- hcp Zn (No. 194): DFT (PBEsol) D(E) averaged from about 0.2 eV below to about 0.2 eV above EF 0.194 states/eV per atom, Fermi velocity averaged over the Fermi surface 13.59 10⁵ m/s, isotropically averaged Drude plasma energy 9.098 eV, ħω_p,ab 8.051 eV, ωp ∥ c 10.89 eV, (ρλ)_avg over directions 9.421 10⁻¹⁶ Ω m² [measured: plasma energy 10 eV, plasma energy 10.01 eV]
- Zr2TiN3 (P-3m1), (10-10) surface, 10.9 Å film: DFT (PBEsol) D(E) averaged from about 0.2 eV below to about 0.2 eV above EF 0.412 states/eV per atom
- GaSbBP3 (P3m1): DFT (PBEsol) D(E) averaged from about 0.2 eV below to about 0.2 eV above EF 0.303 states/eV per atom
- LaAuGe (P63mc): DFT-LDA (remark: doubtful) D(E) averaged from about 0.2 eV below to about 0.2 eV above EF 0.301 states/eV per atom
- CaPd2As2 (No. 139), on the lattice of CaFe2As2: DFT-LDA D(E) averaged from about 0.2 eV below to about 0.2 eV above EF 0.403 states/eV per atom
- body-centered cubic Li, -3% biaxial strain in the (001) plane: WC D(E) averaged from about 0.2 eV below to about 0.2 eV above EF 0.483 states/eV per atom, Fermi velocity averaged over the Fermi surface 8.320 10⁵ m/s, isotropically averaged Drude plasma energy 6.743 eV, ħω_p,ab 6.756 eV, ωp ∥ c 6.719 eV, (ρλ)_avg over directions 9.383 10⁻¹⁶ Ω m² [measured: unstrained Li (Im-3m): plasma energy 6.4 eV (by fitting optical data), plasma energy 6.4 eV (Drude fit to optical data)]
- WC-type TaN, at 6 GPa: DFT (PBE) D(E) averaged from about 0.2 eV below to about 0.2 eV above EF 0.034 states/eV per atom
- hcp Cd (No. 194): PBE+D4 D(E) averaged from about 0.2 eV below to about 0.2 eV above EF 0.303 states/eV per atom
- RhNiAg2 (No. 123): DFT (PBEsol) D(E) averaged from about 0.2 eV below to about 0.2 eV above EF 1.362 states/eV per atom, Fermi velocity averaged over the Fermi surface 2.692 10⁵ m/s, spin polarization near the Fermi level -49.87 %, shear modulus (VRH average) 57.80 GPa, VRH Young's modulus 155.9 GPa, C11 275.5 GPa
- Nb2VCN2 (I4mm): DFT (PBE) D(E) averaged from about 0.2 eV below to about 0.2 eV above EF 0.713 states/eV per atom
- rock-salt CdTe (Fm-3m): r2SCAN meta-GGA D(E) averaged from about 0.2 eV below to about 0.2 eV above EF 0.339 states/eV per atom, Fermi velocity averaged over the Fermi surface 5.115 10⁵ m/s
- CuAl4 (I4/mmm): r2SCAN meta-GGA D(E) averaged from about 0.2 eV below to about 0.2 eV above EF 0.317 states/eV per atom, isotropically averaged Drude plasma energy 9.250 eV, ħω_p,ab 9.742 eV, (ρλ)_avg over directions 7.374 10⁻¹⁶ Ω m², product of resistivity and electron mean free path in the ab plane 6.831 10⁻¹⁶ Ω m²
- AgAl4 (I4/mmm): DFT (PBE) D(E) averaged from about 0.2 eV below to about 0.2 eV above EF 0.335 states/eV per atom
- Ti2CAl MAX phase (P63/mmc): vdW-DF-C09 D(E) averaged from about 0.2 eV below to about 0.2 eV above EF 0.331 states/eV per atom
- rock-salt TiN (Fm-3m): r2SCAN meta-GGA D(E) averaged from about 0.2 eV below to about 0.2 eV above EF 0.409 states/eV per atom, Fermi velocity averaged over the Fermi surface 7.266 10⁵ m/s, isotropically averaged Drude plasma energy 7.864 eV, (ρλ)_avg over directions 5.997 10⁻¹⁶ Ω m² [measured: plasma energy 7 eV]
- body-centered cubic K, at 2 GPa: DFT (PBE) D(E) averaged from about 0.2 eV below to about 0.2 eV above EF 0.676 states/eV per atom, Fermi velocity averaged over the Fermi surface 8.238 10⁵ m/s
- BaZn2Si2 (No. 139), on the lattice of BaMg2Si2: r2SCAN meta-GGA D(E) averaged from about 0.2 eV below to about 0.2 eV above EF 0.185 states/eV per atom
- Pb (Fm-3m), at 2 GPa: DFT (PBEsol) D(E) averaged from about 0.2 eV below to about 0.2 eV above EF 0.478 states/eV per atom, Fermi velocity averaged over the Fermi surface 14.68 10⁵ m/s, shear modulus (VRH average) 14.09 GPa, VRH Young's modulus 39.02 GPa, C11 65.37 GPa, C12 52.21 GPa [measured: Pb (Fm-3m) at ambient pressure: shear modulus 5.59 GPa (cast), C12 39 GPa (single crystal, 300 K); Pb (fcc, Fm-3m) at ambient pressure: Young's modulus 16 GPa (298 K), C11 49.66 GPa (single crystal, 296 K)]
- C15 YPt2, on the lattice of YIr2: DFT (PBEsol) D(E) averaged from about 0.2 eV below to about 0.2 eV above EF 0.525 states/eV per atom, isotropically averaged Drude plasma energy 3.769 eV, (ρλ)_avg over directions 16.90 10⁻¹⁶ Ω m²
- TaVW2 (P4/mmm), on the lattice of TaNbW2: r2SCAN meta-GGA D(E) averaged from about 0.2 eV below to about 0.2 eV above EF 0.877 states/eV per atom, Fermi velocity averaged over the Fermi surface 5.203 10⁵ m/s, isotropically averaged Drude plasma energy 7.169 eV, ħω_p,ab 7.152 eV, ωp ∥ c 7.204 eV, (ρλ)_avg over directions 6.257 10⁻¹⁶ Ω m²
- YZnPb (No. 216), on the lattice of YAuPb: DFT (PBEsol) D(E) averaged from about 0.2 eV below to about 0.2 eV above EF 0.618 states/eV per atom, Fermi velocity averaged over the Fermi surface 5.515 10⁵ m/s
- TaVS5 (No. 107), at 3 GPa: DFT (PBE) D(E) averaged from about 0.2 eV below to about 0.2 eV above EF 0.536 states/eV per atom
- Zr2VCN2 (No. 156), on the lattice of Ti2VCN2: DFT (PBEsol) D(E) averaged from about 0.2 eV below to about 0.2 eV above EF 0.302 states/eV per atom, isotropically averaged Drude plasma energy 5.477 eV, ħω_p,ab 5.233 eV, ωp ∥ c 5.936 eV, (ρλ)_avg over directions 10.55 10⁻¹⁶ Ω m², product of resistivity and electron mean free path in the ab plane 11.11 10⁻¹⁶ Ω m²
- CaNiH3 (No. 221): DFT (PBE) D(E) averaged from about 0.2 eV below to about 0.2 eV above EF 0.173 states/eV per atom
- rutile MoO2 (No. 136), (001) surface, 8.0 Å film: revPBE D(E) averaged from about 0.2 eV below to about 0.2 eV above EF 0.590 states/eV per atom
- W2RuCu (No. 139), on the lattice of Ta2RuCu: DFT (PBEsol) D(E) averaged from about 0.2 eV below to about 0.2 eV above EF 0.966 states/eV per atom, Fermi velocity averaged over the Fermi surface 3.347 10⁵ m/s, isotropically averaged Drude plasma energy 4.954 eV, ħω_p,ab 5.095 eV, ωp ∥ c 4.660 eV, (ρλ)_avg over directions 9.164 10⁻¹⁶ Ω m²
- Pt (No. 225), -1.2% biaxial strain in the (001) plane: DFT (PBEsol) D(E) averaged from about 0.2 eV below to about 0.2 eV above EF 1.740 states/eV per atom, Fermi velocity averaged over the Fermi surface 4.393 10⁵ m/s, isotropically averaged Drude plasma energy 8.999 eV, ħω_p,ab 9.022 eV, ωp ∥ c 8.955 eV, (ρλ)_avg over directions 3.449 10⁻¹⁶ Ω m² [measured: unstrained Pt (Fm-3m): plasma energy 5.1 eV]
- Ni2Ge (No. 194): revTPSS D(E) averaged from about 0.2 eV below to about 0.2 eV above EF 0.580 states/eV per atom
- δ-AuSn: PW91 D(E) averaged from about 0.2 eV below to about 0.2 eV above EF 0.325 states/eV per atom, Fermi velocity averaged over the Fermi surface 11.53 10⁵ m/s
- NbZrN2 (No. 129), on the lattice of HfZrN2: r2SCAN meta-GGA D(E) averaged from about 0.2 eV below to about 0.2 eV above EF 0.365 states/eV per atom
- rock-salt LaSe: DFT-LDA D(E) averaged from about 0.2 eV below to about 0.2 eV above EF 0.592 states/eV per atom, Fermi velocity averaged over the Fermi surface 6.856 10⁵ m/s
- rock-salt HfN (Fm-3m), at 6 GPa: DFT (PBEsol) D(E) averaged from about 0.2 eV below to about 0.2 eV above EF 0.292 states/eV per atom, Fermi velocity averaged over the Fermi surface 11.26 10⁵ m/s, shear modulus (VRH average) 182.1 GPa, VRH Young's modulus 459.1 GPa, C11 717.4 GPa, C12 120.5 GPa [measured: HfN (Fm-3m) at ambient pressure: C11 679 GPa (295 K, neutron scattering), C12 119 GPa (295 K, neutron scattering); HfN (cubic, Fm-3m) at ambient pressure: shear modulus 202 GPa; HfN (rock salt, Fm-3m) at ambient pressure: Young's modulus 411 GPa]